First-principles data

Q: What does r2SCAN with spin–orbit coupling give for electrons in LaRhO3 (space group Pnma) (remark: The undoped crystal's own electrons and holes change the coefficient by 10 μV/K or more up to 10¹⁸ per cm³ at 600 K and up to 10¹⁹ at 900 K, and the second set's often at heavier doping and lower temperature too. Those values hang on the gap, and on giving electrons and holes the same relaxation time. r2SCAN usually makes a gap too narrow. HSE06 gives these bands a gap of 2.12 eV)?
A: The max. power factor/τ (T = 300 K) is 30 ×10¹⁰ W/(m K² s), the max. power factor/τ (T = 600 K) is 64 ×10¹⁰ W/(m K² s) and the max. power factor/τ (T = 900 K) is 88 ×10¹⁰ W/(m K² s).

Task: estimate the r2SCAN result for Sr₈Ag₃Au₂ (space group Cmmm).
Answer: free-carrier plasma frequency 2.58 eV, root mean square (RMS) electron velocity on the Fermi surface 3.28 ×10⁵ m/s, product of resistivity and mean free path 27.2 ×10⁻¹⁶ Ω m², minimum plasma frequency 2.02 eV, max. plasma freq. 3.11 eV and best-axis ρλ 19.1 ×10⁻¹⁶ Ω m²

Q: What does r2SCAN give for the (10-1) surface of Sc2S3 (space group C2/m) (ending in Sc2S3 over Sc2S3)?
A: The surface formation energy is 0.57 J m⁻².

Task: estimate the evGW@r2SCAN result for SnSi₅ (space group I4̄m2) (+3% strain along the [001] axis, no transverse cell relaxation).
Answer: calculated band-gap energy 0.87 eV

Q: What does r2SCAN give for SrTiTeO₆ (space group P3̄1c)?
A: The C11 is 231 GPa, the C12 is 114 GPa, the C13 is 54.8 GPa, the C33 is 111 GPa, the C44 is 41.5 GPa and the C15 is 18.3 GPa.

Task: estimate the r2SCAN result for SrMg₂Au₂ (space group P4/mmm).
Answer: average QTAIM atomic volume of Sr 19.8 Å^3, average QTAIM atomic volume of Mg 9.8 Å^3 and average QTAIM atomic volume of Au 39.6 Å^3

Task: estimate the r2SCAN result for ZrMnP(001) (space group Pnma) (Zr-terminated, with P beneath).
Answer: surface formation energy 2.11 J m⁻²

Q: What does r2SCAN give for Ca₃Ga₃Al (space group C2/m)?
A: The average volume per atom is 24.2 Å³/atom.

Task: estimate the r2SCAN+rVV10 result for C₇H₉NO₆S (space group P1̄).
Answer: average QTAIM atomic volume of C 9.4 Å^3, average QTAIM atomic volume of H 3.6 Å^3, average QTAIM atomic volume of O 16.9 Å^3, average QTAIM atomic volume of N 13.0 Å^3 and average QTAIM atomic volume of S 3.6 Å^3

Q: What does r2SCAN give for TlNdP₄O₁₂ (space group P2₁/c)?
A: The E_f is -2.53 eV/atom.

Q: What does r2SCAN give for CrNi₃As₄ (space group P2/m)?
A: The shear modulus is 56.4 GPa, the modulus of elasticity is 148 GPa, the Poisson's ratio σ is 0.31, the density is 7.45 g cm⁻³, the bulk modulus is 129 GPa and the universal anisotropy index A^U is 0.24.

Task: estimate the r2SCAN result for KZr2F8 (space group C2/m).
Answer: average zirconium spin moment with its induced spin polarisation included 0.50 μ_B

Q: What does r2SCAN give for CoNiSi (space group Pnma)?
A: The N_3d(EF) of Co in states/(eV·Co atom) is 0.89, the N_3d(EF) of Ni in states/(eV·Ni atom) is 0.41 and the N_3p(EF) of Si in states/(eV·Si atom) is 0.17.

Q: What does HSE12s give for a freestanding sheet of ordered WSe₀.₅Te₁.₅ (space group Pmc2₁) (number of layers: 1)?
A: The calculated Eg^dir is 1.497 eV.

Q: What does HSE06 give for NaAg₂AcF₈ (space group I422)?
A: The calculated smallest valence-to-conduction band separation at the same k-point is 3.20 eV and the bandgap calculated with spin–orbit coupling (SOC) is 3.06 eV.

Q: What does r2SCAN with spin–orbit coupling give for Co₃Ni (space group Pmmn)?
A: The m_orb(Ni) for M ∥ a is 0.035 μ_B and the nickel orbital moment m_orb for S ∥ c is 0.033 μ_B.

Q: What does r2SCAN give for Y₂PdAg (space group P2₁/m)?
A: The CIELAB lightness L* is 78, the CIELAB a* is -2, the CIELAB yellow-blue coordinate b* is 10 and the CIELAB chroma C* is 10.

Task: estimate the r2SCAN result for Ta₃C₂ (space group R3̄m).
Answer: calculated band-gap energy 0.00 eV

Task: estimate the r2SCAN result for LiTmO2 (space group I41/amd).
Answer: high-frequency dielectric constant ε∞ (r2SCAN) 3.51

Q: What does r2SCAN give for CdIn₂SnP₄ (space group I4̄) (temperature: 300)?
A: The largest principal value of the r2SCAN BTE lattice thermal conductivity tensor at room temperature is 26.96 W/m-K, the average lattice thermal conductivity κL at room temperature without isotope scattering (Boltzmann transport equation, r2SCAN) is 27.46 W/m-K, the 4-phonon to total scattering rate ratio for heat-carrying modes (phonon BTE, r2SCAN, 300 K) is 17.2 %, the phonon mean free path at 50% cumulative lattice thermal conductivity at room temperature (BTE, r2SCAN) is 398.3 nm, the lattice contribution to the thermal conductivity along a at room temperature (Boltzmann transport, r2SCAN functional) is 26.96 W/m-K and the b-axis κl at room temperature obtained by solving the BTE with the r²SCAN functional is 26.96 W/m-K.

Q: What does r2SCAN give for CaNb₂O₄ (space group Pbcm)?
A: The mean Ca on-site force constant is 136 N/m, the mean Nb on-site force constant is 533 N/m and the mean O on-site force constant is 215 N/m.

Q: What does r2SCAN give for LiBaZr₂F₁₁ (space group I4/m)?
A: The C11 is 136 GPa, the C12 is 23.0 GPa, the C13 is 39.3 GPa, the C33 is 114 GPa, the C44 is 21.1 GPa and the C66 is 45.9 GPa.

Task: estimate the r2SCAN+U result for Na₂CaMnAl₂(PO₄)₂(OH)₂F₄ (space group P1̄).
Answer: spacing between the uppermost valence band and the next one of like spin 0.44 eV

Task: estimate the r2SCAN with spin–orbit coupling result for hole-type charge carriers in NASICON-type CaZr₄(PO₄)₆ (remark: The holes are so heavy that they may hop rather than move in bands, which the calculation assumes).
Answer: Seebeck coefficient at 900 K and a carrier concentration of 1e+18 cm⁻³ 800 μV K⁻¹, Seebeck coefficient at 900 K and a carrier concentration of 1e+19 cm⁻³ 602 μV K⁻¹, Seebeck coefficient at 900 K and a carrier concentration of 1e+20 cm⁻³ 403 μV K⁻¹ and Seebeck coefficient at 900 K and a carrier concentration of 1e+21 cm⁻³ 208 μV K⁻¹

Q: What does r2SCAN with spin–orbit coupling give for C12H18ClIrO (space group P-1)?
A: The SOC-induced valence-band spin splitting is 0.00 meV, the valence-band spin-splitting strength αv is 0.00 eV Å, the magnitude of the conduction-band spin splitting is 0.00 meV and the conduction-band spin-splitting coefficient α is 0.00 eV Å.

Task: estimate the r2SCAN+rVV10 with HSE06 band edges result for Ba on the K site (Ba_K) in α-NaFeO2-type KBiS₂ (at the allowed chemical potentials that minimize its formation energy).
Answer: defect formation energy at the valence band maximum (q = +1) -1.29 eV and defect formation energy at the valence band maximum (q = 0) 0.84 eV

Task: estimate the r2SCAN result for Hf₅TiFe₆ (space group Immm).
Answer: D(EF) with spin-orbit interaction 0.36 per eV per atom and SOC-corrected cohesive energy 5.34 eV/atom

Task: estimate the r2SCAN result for La₂Au₃In (space group Fmmm).
Answer: real permittivity ε′ at 633 nm -6.0 and absorptive part ε2 of the complex permittivity for 633 nm light 13

In the lab, CdO (Fm-3m) shows a volume of 12.94 Å³/atom (diffraction). In the lab, CdO (NaCl structure, Fm-3m) shows a formation enthalpy of -1.32 eV/atom.
Q: What does the learned potential PET-MAD, at its own relaxed structure and not DFT's give for CdO (space group P6₃/mmc)?
A: The mean atomic volume of the MLFF-optimized structure is 15.30 Å³/atom, the formation energy ΔEf with structures relaxed and evaluated by a machine-learned interatomic potential is -1.228 eV/atom and the ΔE_MLIP vs. competing phases (all phases MLIP-relaxed) is 47 meV per atom.

Q: What does r2SCAN+rVV10 give for C₇H₅N₃OS (space group P2₁/c)?
A: The calculated smallest valence-to-conduction band separation at the same k-point is 2.64 eV.

Q: What does r2SCAN+rVV10 give for PdZr₂Te₄ (space group C2/m)?
A: The C44 is 38.9 GPa, the C55 is 34.6 GPa, the C66 is 25.6 GPa, the C15 is -3.8 GPa, the C25 is 7.5 GPa and the C35 is 2.8 GPa.

Q: What does r2SCAN+rVV10 give for amorphous Al₀.₅₆Si₀.₄₄O₀.₇₉N₀.₆₂ (remark: a learned potential made the glass)?
A: The minimum thermal conductivity κ_min at room temperature from the Cahill model is 1.5 W/m-K, the Cahill minimum lattice thermal conductivity κ_min at high temperature is 2.0 W/m-K, the longitudinal acoustic velocity is 8.62 km/s and the transverse sound velocity is 4.88 km/s.